formula & symmetry & system & method & remark & calculated bandgap energy [eV] & expt. \\
\hline
Ag₂Ca₂Si & C2/c & - & r²SCAN & - & 0.0 & - \\
ScAl4N5 & Immm & -2.4% biaxial strain in the (001) plane & HSE & - & 2.8 & Al0.8Sc0.2N (alloy, P63mc): band gap = 5.0 eV (film, absorption edge from spectroscopic ellipsometry) \\
1T-SiTe₂ & P3̄m1 & +3% strain along the [112̄0] axis, no transverse cell relaxation & r²SCAN+rVV10 & - & 0.0 & - \\
YAcNa₂S₄ & P2/m & at 6 gigapascals & M06-SX & - & 3.3 & - \\
C₁₁H₉N₅O₆ & P1̄ & - & r²SCAN+rVV10 & - & 1.9 & - \\
MoLaN₃ & P2₁/m & - & WC & - & 1.3 & - \\
Al₆Si₅ & R3̄c & -2.4% isotropic strain within the (0001) plane & MS-B86bl & - & 0.5 & - \\
CsMgMnCl6 & C2 & - & r²SCAN+U+rVV10 & - & 0.8 & - \\
PaCa₂Tl₃S₆ & C2/m & - & HSE & - & 2.5 & - \\
chalcopyrite InCuTe₂ & - & -1% isotropic strain within the (001) plane & r²SCAN0 & - & 1.8 & unstrained InCuTe2 (I-42d): band gap = 0.95 eV \\
Mo₂AlNaO₈ & C2/c & - & HSE & - & 5.3 & optical gap = 4.5 eV (monoclinic, ceramic, diffuse reflectance) \\
Zn3In2S6 & P3m1 & on the r2SCAN+rVV10 structure & an optimally tuned hybrid with spin-orbit coupling & - & 1.1 & band gap = 2.8 eV (optical absorption) \\
ZrPtSn & F-43m & - & HSE & - & 1.3 & - \\
bixbyite-type Tm₂S₃ & - & - & HSE & 4f levels left out & 3.2 & Tm2S3 (cubic): band gap = 2.43 eV \\
AuHfGeSi & P4/nmm & in the unit cell of HfCuGeSi & r²SCAN & - & 0.0 & - \\
Hf(SO4)2 & Pnma & - & HSE & - & 6.2 & - \\
FrCrF6 & C2/m & - & HSE & - & 2.9 & - \\
Pt₁₂PdNi₃ & P4/mmm & - & HSE & - & 0.0 & - \\
MoO₃ & Cmcm & +2% strain along the [100] axis, no transverse cell relaxation & rev-vdW-DF2 & doubtful: the gap is so narrow that the bands may be crossed or inverted & 0.1 & unstrained MoO3 (orthorhombic layer structure, Pbnm, Pnma): band gap = 3.05 eV (298 K) \\
SnPd₅ & - & (110) film, film thickness ~9 Å, {111}-oriented with respect to the parent cubic axes & HSE & - & 0.0 & - \\
CsAuF6 & R-3 & -3% biaxial strain in the (10-10) plane, other dimensions held & SOGGA11-X & - & 7.0 & - \\
Sc3RuPt2 & C2/m & - & GGA-PBEsol & - & 0.0 & - \\
Ti₇Ag & Fm3̄m & - & vdW-DF2 & - & 0.0 & - \\
KTi₃Si₂O₂₅P₆ & P3̄1c & - & HSE & - & 0.2 & - \\
La4PtAsTe2 & P2/m & - & r²SCAN+rVV10 & - & 0.0 & - \\
CsLi₂I₃ & P4̄m2 & at 4 gigapascals & DD-RSH-CAM+SOC & - & 5.8 & - \\
PaMnF₆ & R3̄ & - & HSE & - & 3.5 & - \\
SrLaAuSe3 & P21/m & - & HSE & - & 1.0 & - \\
TlAg2PdF8 & Cmmm & - & HSE & - & 1.6 & - \\
AlAgSe₂ & Amm2 & - & HSE & - & 0.0 & AlAgSe2 (I-42d): band gap = 2.7 eV (powder, diffuse reflectance) \\
NbCrFe & Imma & - & r²SCAN & - & 0.0 & - \\
FrF5 & C2/c & - & HSE & - & 2.4 & - \\